Calculated properties

formula	symmetry	functional	result	lab value
MoCrC2 (molybdenum chromium carbide)	P-6m2	r2SCAN meta-GGA	shear modulus μ 245 GPa; modulus of elasticity in tension 598 GPa	-
CoGeRuO6	P-31c	r2SCAN+U	shear modulus μ 80.6 GPa; modulus of elasticity in tension 207 GPa; Poisson's ratio 0.28; crystallographic density D_x 5.94 g/cm3; bulk modulus of elasticity 150 GPa; universal elastic anisotropy index 0.35	-
Cs2Si2Te2Se3	P213	r2SCAN+rVV10	shear modulus μ 4 GPa; modulus of elasticity in tension 12 GPa	-
In3AsSe3	Cm	r2SCAN+rVV10	shear modulus μ 16.9 GPa; modulus of elasticity in tension 43.3 GPa; Poisson's ratio 0.28; crystallographic density D_x 5.33 g/cm3; bulk modulus of elasticity 32.8 GPa; universal elastic anisotropy index 1.3	-
YCuSe2 (yttrium copper selenide)	P2/m	r2SCAN meta-GGA	shear modulus μ 29.8 GPa; modulus of elasticity in tension 76.7 GPa; Poisson's ratio 0.29; crystallographic density D_x 5.57 g/cm3; bulk modulus of elasticity 59.0 GPa; universal elastic anisotropy index 0.82	YCuSe2 (trigonal, P-3): density = 5.57 g/cm³ (X-ray)
titanite-type CaSi2O5	C2/c	r2SCAN meta-GGA	shear modulus μ 76.5 GPa; modulus of elasticity in tension 201 GPa; Poisson's ratio 0.32; crystallographic density D_x 3.64 g/cm3; bulk modulus of elasticity 175 GPa; universal elastic anisotropy index 4.3	bulk modulus = 178.2 GPa (single crystal, single-crystal X-ray diffraction to 5.9 GPa)
KPt2Se3 (potassium platinum selenide)	R-3m	r2SCAN meta-GGA	shear modulus μ 16 GPa; modulus of elasticity in tension 40 GPa	-
Li2HfO3 (lithium hafnium oxide)	Cmmm	r2SCAN meta-GGA	shear modulus μ 48 GPa; modulus of elasticity in tension 128 GPa	-
Nb2PtTe6	C2/m	r2SCAN+D4	shear modulus μ 21 GPa; modulus of elasticity in tension 53 GPa	-
C12H10B2N2O2	P21/c	r2SCAN+rVV10	shear modulus μ 6.0 GPa; modulus of elasticity in tension 15.9 GPa; Poisson's ratio 0.32; crystallographic density D_x 1.47 g/cm3; bulk modulus of elasticity 13.7 GPa; universal elastic anisotropy index 2.6	-
intermetallic LaAg3Al	I4mm	r2SCAN meta-GGA	shear modulus μ 13.3 GPa; modulus of elasticity in tension 37.5 GPa; Poisson's ratio 0.42; crystallographic density D_x 7.41 g/cm3; bulk modulus of elasticity 73.5 GPa; universal elastic anisotropy index 1.6	-
Ti6Ge2Si	P-62m	r2SCAN meta-GGA	shear modulus μ 83.7 GPa; modulus of elasticity in tension 210 GPa; Poisson's ratio 0.25; crystallographic density D_x 5.29 g/cm3; bulk modulus of elasticity 141 GPa; universal elastic anisotropy index 0.29	-
BaSrMg4	F-43m	r2SCAN meta-GGA	shear modulus μ 14.7 GPa; modulus of elasticity in tension 36.9 GPa; Poisson's ratio 0.25; crystallographic density D_x 2.72 g/cm3; bulk modulus of elasticity 24.8 GPa; universal elastic anisotropy index 0.18	-
intermetallic Sc2Ir	Fd-3m	r2SCAN meta-GGA	shear modulus μ 28.4 GPa; modulus of elasticity in tension 79.2 GPa; Poisson's ratio 0.39; crystallographic density D_x 8.11 g/cm3; bulk modulus of elasticity 123 GPa; universal elastic anisotropy index 1.9	-
FeCoSi	P-62m	r2SCAN meta-GGA	shear modulus μ 101 GPa	-
intermetallic Ti4Ag3	I4/mmm	r2SCAN meta-GGA	shear modulus μ 45.5 GPa; modulus of elasticity in tension 121 GPa; Poisson's ratio 0.33; crystallographic density D_x 7.14 g/cm3; bulk modulus of elasticity 116 GPa; universal elastic anisotropy index 1.6	-
Sn4In8Cd3OsAs16	I-4m2	r2SCAN+rVV10	shear modulus μ 24 GPa; modulus of elasticity in tension 64 GPa	-
BaLaCu2As2 (barium lanthanum copper arsenide)	P-3m1	r2SCAN meta-GGA	shear modulus μ 45.1 GPa; modulus of elasticity in tension 112 GPa; Poisson's ratio 0.24; crystallographic density D_x 6.59 g/cm3; bulk modulus of elasticity 72.4 GPa; universal elastic anisotropy index 0.09	-
BaZnMnTe3 (barium zinc manganese telluride)	Cmcm	r2SCAN+rVV10	shear modulus μ 18.4 GPa; modulus of elasticity in tension 47.2 GPa; Poisson's ratio 0.29; crystallographic density D_x 5.92 g/cm3; bulk modulus of elasticity 36.1 GPa; universal elastic anisotropy index 0.83	-
HgZn3Te4	Pmn21	r2SCAN+rVV10	shear modulus μ 21.2 GPa; modulus of elasticity in tension 55.7 GPa; Poisson's ratio 0.31; crystallographic density D_x 6.36 g/cm3; bulk modulus of elasticity 49.7 GPa; universal elastic anisotropy index 0.28	-
Sn2SbTe	R-3m	r2SCAN+rVV10	shear modulus μ 19 GPa; modulus of elasticity in tension 50 GPa	-
intermetallic La2FeSn4	Amm2	r2SCAN meta-GGA	shear modulus μ 35.0 GPa; modulus of elasticity in tension 87.7 GPa; Poisson's ratio 0.25; crystallographic density D_x 7.08 g/cm3; bulk modulus of elasticity 58.8 GPa; universal elastic anisotropy index 0.21	-
intermetallic Nd3Pt2	R-3	r2SCAN meta-GGA	shear modulus μ 13.0 GPa; modulus of elasticity in tension 36.7 GPa; Poisson's ratio 0.42; crystallographic density D_x 10.3 g/cm3; bulk modulus of elasticity 72.5 GPa; universal elastic anisotropy index 1.2	-
MgTi4N5	I4/m	DFT (PBEsol)	shear modulus μ 202 GPa; modulus of elasticity in tension 486 GPa	-